Ga2 Pd2 Sr1 in P4/nmm
functional: r2SCAN
interband ε2 (0.5 eV): 95
interband ε2 (0.75 eV): 64
interband ε2 (1 eV): 34
interband ε2 (1.25 eV): 25
interband ε2 (1.5 eV): 20
interband ε2 (2 eV): 8.9

Mo1 Se3 in Imma
functional: HSE06
volume: 22.4 Å³ per atom

ZrHf2SSe5 in P3m1, -1% uniaxial strain along [11-20]
functional: r2SCAN+rVV10
lowest optical phonon at the zone centre (negative if imaginary): 18.00 cm⁻¹

C7H4F2O2 in P2_1/c
functional: r2SCAN+rVV10
mean Bader charge (C): 0.40 e
mean Bader charge (H): 0.25 e
mean Bader charge (O): -1.24 e
mean Bader charge (F): -0.68 e

LiEuPS4 in I41/acd
functional: r2SCAN
mean on site force constant (Li): 51 N/m
mean on site force constant (Eu): 60 N/m
mean on site force constant (P): 384 N/m
mean on site force constant (S): 142 N/m

SrPdO3 in P6322
functional: r2SCAN+D3(BJ)
volume: 15.0 Å³ per atom

Cu3 Si1 Ti2 in P6_3/mmc
functional: r2SCAN
mean Bader charge (Ti): 1.24 e
mean Bader charge (Cu): -0.62 e
mean Bader charge (Si): -0.60 e

LaCu13 in Fm-3c, (111) surface, ending in half a plane of La over 3 Cu
functional: r2SCAN
tensile surface stress averaged over directions: 0.2 N/m

Cu1 O6 Ru1 Sr2 in I4/m
functional: r2SCAN
elastic constant (C11): 281 GPa
elastic constant (C12): 98.1 GPa
elastic constant (C13): 98.2 GPa
elastic constant (C33): 153 GPa
elastic constant (C44): 50.2 GPa
elastic constant (C66): 115 GPa

Al1 In1 Mg1 Te4 in I-4, Ti at the In position (TiIn), 1 of 5 replaced
functional: PBEsol
net spin moment of the cell: 1 μB
largest spin moment on one atom: 0.716 μB

Ba1 Li2 S1 Se2 Si1 Te1 in Cm
functional: PBEsol
volume: 25.1 Å³ per atom

Ca1 Na2 Te4 U1 in P2/m
functional: r2SCAN+rVV10
mean Bader charge (Na): 0.85 e
mean Bader charge (Ca): 1.46 e
mean Bader charge (U): 1.79 e
mean Bader charge (Te): -1.24 e

Ag2 Ge1 Te4 Zn1 in I-4
functional: r2SCAN
r2SCAN gap without the coupling: 0.44 eV

NiSi2/Si(001) interface
functional: r2SCAN with HSE06 band edges
remark: this method failed its lab check
electron barrier: 0.27 eV
hole barrier: 0.85 eV
measured: NiSi2 on Si: Schottky barrier for electrons 0.65 eV (single crystal, film, (111) face, type-A epitaxial NiSi2, same orientation as substrate), Schottky barrier for holes 0.47 eV (single crystal, film, (111) face, p-type, type A epitaxial interface, 7-fold coordinated)

Cs2 F2 O5 U2 in C2/m
functional: HSE06
computed band gap: 3.21 eV

PbLuCuS3 in Cmcm
functional: r2SCAN
distance to the next valence band: 0.00 eV

kyawthuite (BiSbO4) in C2/c
functional: phonons at Γ and the response to a field (r2SCAN)
static permittivity, as AMSET was given it: 19.8
polar phonon's effective energy: 56 meV

chalcopyrite AgGaSe2, +1.6% [110] uniaxial strain
functional: GW (G0W0 from HSE06)
computed band gap: 1.69 eV
measured: unstrained AgGaSe2 (I-42d): band gap 1.8 eV (powder, optical band gap)

F6 Fe1 Na2 in I4/mmm
functional: r2SCAN+U
magnetisation: 0.42 T

Pd3 Te4 V1 in P-43m
functional: r2SCAN+rVV10
states at the Fermi level: 0.69 per eV per atom

Cu1 In1 Mg1 Te3 in Cm, Li at the Mg position (LiMg), at the allowed chemical potentials that minimize its formation energy
functional: r2SCAN+rVV10 with HSE06 band edges
formation energy with Fermi level at valence band top (charge +1): 1.36 eV
formation energy with Fermi level at valence band top (charge 0): 0.41 eV
formation energy with Fermi level at valence band top (charge -1): 0.63 eV

Ga2 La2 Ni3 Pd1 in P3m1
functional: r2SCAN
plasma frequency: 4.47 eV
rms Fermi velocity: 4.68 ×10⁵ m/s
resistivity times mean free path: 12.5 ×10⁻¹⁶ Ω m²
lowest plasma frequency: 3.29 eV
highest plasma frequency: 4.96 eV
resistivity times mean free path along best axis: 10.4 ×10⁻¹⁶ Ω m²

Sb2 Zn1 in P2_1/c, conduction electrons
functional: HSE06+SOC
highest power factor over relaxation time (with a coefficient of at least 100 microvolt per K, 300 K): 12 ×10¹⁰ W/(m K² s)

B1 C1 La2 Rh6 in Fm-3m
functional: MS1
volume: 15.2 Å³ per atom